Simulation summary

1. Hf3Te [I-4]: r2SCAN meta-GGA formation energy from the elements -0.40 eV per atom
2. Ag2BaSeS [I4cm, tetragonal]: r2SCAN+rVV10 hole effective mass in the ab plane 1.5 m0, m*h,∥c 2.5 m0
3. Ba5CaAu3 [P2/m]: r2SCAN meta-GGA Fermi-level density of states g(EF) in the presence of SOC 0.79 per eV per atom
4. NbTl2FrS4 [I-42m, tetragonal], -0.8% [110] uniaxial strain: PET-MAD-S 1.6+D3(BJ) (machine-learned potential) ΔE vs. the undeformed cell -0.735 meV per atom, uniaxial stress σ (positive in tension) 0.281 GPa
5. Ga7MgBa2 [P-4m2, tetragonal]: r2SCAN meta-GGA plasma energy 3.62 eV, rms band velocity at the Fermi level 6.73 ×10⁵ m/s, ρ·λ 27.3 ×10⁻¹⁶ Ω m², ωp,min 2.06 eV, maximum Drude plasma frequency 4.19 eV, ρ × λ (best axis) 21.3 ×10⁻¹⁶ Ω m²
6. Si [Fd-3m, cubic], diffusion of silicon-site tin via silicon vacancies, diamond-cubic, charge state 0: HSE06 hybrid DFT (remark: In r2SCAN, at the lowest form, the triplet lies only +0.04 eV from the closed shell before it relaxes, and it has a path only in the smaller cell) migration barrier in all three dimensions 1.64 eV
7. CaSr2P2 [Ibam, orthorhombic], oxygen at the phosphorus position (O_{P}): r2SCAN+rVV10 with HSE06 band edges (0/+1) thermodynamic transition level above the valence band edge 1.08 eV, (0/+1) thermodynamic transition level below the conduction band edge 0.89 eV, (-1/0) thermodynamic transition level above the valence band edge 1.76 eV, (-1/0) thermodynamic transition level below the conduction band edge 0.20 eV
8. CaI2 [R-3m]: r2SCAN+rVV10 V/N 40.3 A^3/atom
9. AlInZnTeSe3 [P1, triclinic]: r2SCAN + spin-orbit coupling undoped Seebeck coefficient along the best-conducting direction at 900 K -84 μV/K, 900 K undoped thermopower along the axis of second-highest σ -863 μV/K, Seebeck coeff. (intrinsic, 3rd most conductive direction, 900 K) -625 μV/K
10. Ag4Mg2Sr [I4/mmm, tetragonal]: HSE12s (remark: doubtful) mean density of states in a window of roughly ±0.2 eV centred on EF 0.280 states/eV per atom
11. non-crystalline In11Se89: r2SCAN with HSE06's shift RI at 1550 nm 2.799
12. In0.5Al0.5Sb/InAs0.3125Sb0.6875 on InAs0.3125Sb0.6875(110): HSE06 + spin-orbit coupling (remark: a layer has next to no gap) electron barrier from In0.5Al0.5Sb into InAs0.3125Sb0.6875 -0.891 eV, hole barrier from In0.5Al0.5Sb into InAs0.3125Sb0.6875 -0.074 eV, calculated band gap of In0.5Al0.5Sb 0.899 eV, calculated band gap of InAs0.3125Sb0.6875 -0.066 eV
13. Bi2Se3(0001) on CuSbS2(001): r2SCAN+rVV10 work of separation 0.371 J m-2, shortest nearest-neighbour distance across the interface 3.31 Å, interface dipole 0.651 eV
14. In3Pt2Y [P6/mmm, hexagonal]: r2SCAN meta-GGA plasma energy 5.53 eV, rms band velocity at the Fermi level 8.12 ×10⁵ m/s, ρ·λ 14.2 ×10⁻¹⁶ Ω m², ωp,min 5.42 eV, maximum Drude plasma frequency 5.74 eV, ρ × λ (best axis) 14.2 ×10⁻¹⁶ Ω m²
15. VHgAgO4 [C2, monoclinic]: r2SCAN meta-GGA V/N 14.2 A^3/atom; vs expt.: volume 14.04 Å³/atom (293 K, diffraction)
16. La4Sb2N [I4/mmm, tetragonal]: r2SCAN+rVV10 ρ × λ (worst axis) 33.9 ×10⁻¹⁶ Ω m², transport spin polarisation 26 %
17. CuAl3P2Se2 [P-4m2], at 600 K: r2SCAN meta-GGA median heat-carrier speed in the least thermally conductive direction 2.8 km/s, median phonon scattering time for heat-carrying modes in the direction of poorest heat conduction 45 ps
18. LaSBr [Pnma, orthorhombic]: r2SCAN+rVV10 compression modulus 60 GPa
19. Sn2BaCs2S4 [C2/m, monoclinic], (010) facet, film 6.2 angstroms in thickness: r2SCAN+SOC (remark: doubtful: it includes the strain energy of another functional's geometry) surface energy σ 0.34 J m-2
20. AuSi3C4As [P3m1, trigonal]: HSE06 hybrid DFT calculated minimum direct energy gap 0.73 eV
21. Gd3Si5/Si(111) interface, with interfacial Sc: r2SCAN with HSE06 band edges (remark: this method failed its lab check; 4f levels left out) Schottky barrier height for electrons 0.23 eV, Schottky barrier height for holes 0.89 eV
22. Au3Pd4 [Immm, orthorhombic]: r2SCAN, with independent particles film k at 365 nm 2.58, n (film, λ = 365 nm) 1.78
23. Fm-3m Cu(110) on Fm-3m Tl2PtCl6(110), fit 3: r2SCAN+rVV10 with HSE06 band edges (remark: this method failed a lab check: a barrier's change between two metals on one substrate) Schottky barrier height for electrons 0.264 eV, Schottky barrier height for holes 2.30 eV
24. V5Sb4 [I4/m, tetragonal]: r2SCAN meta-GGA density of electronic states at εF 0.31 per eV per atom
25. GaSr3N3 [Pnma, orthorhombic]: r2SCAN meta-GGA energy above the convex hull 84 meV per atom, E_coh 3.95 eV per atom, D_calc 5.18 g/cm^3; vs expt.: GaSr3N3 (hexagonal, P63/m): density 4.616 g/cm³ (235 K, calculated from X-ray cell)
26. LiZnGe [F-43m]: GGA-PBEsol V/N 16.6 A^3/atom; vs expt.: LiZnGe (P-6m2): volume 16.49 Å³/atom (diffraction)
27. Cu2TlAsBr6 [R-3, rhombohedral]: r2SCAN+rVV10 calculated band-gap energy 1.66 eV
28. 9R-BaRuO3 [R-3m]: MS2 magnetic moment per atom 0.13 μB/atom; vs expt.: BaRuO3 (3C cubic perovskite, Pm-3m): saturation moment per atom 0.16 μB
29. RuNiAl2 [Cmmm]: MACE-MPA-0 (machine-learned potential) G_VRH 103.0 GPa, VRH-averaged elastic modulus E 260.6 GPa, polycrystalline Poisson's ratio ν (Hill average) 0.266, longitudinal sound speed in the polycrystalline material 6.843 km/s, S-wave velocity of the polycrystalline material 3.866 km/s, Debye characteristic temperature from elastic data 546.2 K
30. Zr4Al3 [P6/mmm]: GGA-PBEsol electrical resistivity at 300 K 25.5 μΩ·cm; vs expt.: resistivity 105.6 μΩ cm (293 K)
31. LaPt5/AlN(0001) interface: r2SCAN meta-GGA interfacial energy γ 1.31 J m-2
32. Ni5Ca [P6/mmm, hexagonal], (0001) facet, outermost layer 3 Ni, subsurface CaNi2 and, on the other side, outermost layer CaNi2, subsurface 3 Ni: r2SCAN meta-GGA surface energy averaged over both terminations 2.02 J m-2, average of the principal surface stresses (mean of both faces, tension positive) 1.1 N/m